Calculated properties

Crystal & Space group & Theory & Formation energy [eV per atom] & experiment \\
\hline
Ag$_{2}$MnGeS$_{4}$ & I-4, #82 & r2SCAN meta-GGA & -0.52 & - \\
K$_{2}$CuZnF$_{6}$ & P4/mmm, #123 & r2SCAN meta-GGA & -2.60 & - \\
Sn$_{4}$Cd$_{4}$Te$_{3}$Se$_{5}$ & Cmm2, #35 & rev-vdW-DF2 & -0.33 & - \\
In$_{8}$Sb$_{2}$AsP$_{3}$ & Pm, #6 & DFT (PBEsol) & -0.04 & - \\
Y2CoGa2 & C2/m & r2SCAN meta-GGA & -0.56 & - \\
TlAgS & Pnma, #62 & r2SCAN meta-GGA & -0.29 & formation enthalpy -72.91 kJ/mol (298 K, EMF) \\
IrClF$_{4}$ & P2$_{1}$, #4 & r2SCAN+rVV10 & -1.42 & - \\
Cu3Au3Ta2Se8 & R3m & HSE06 hybrid DFT & -0.50 & - \\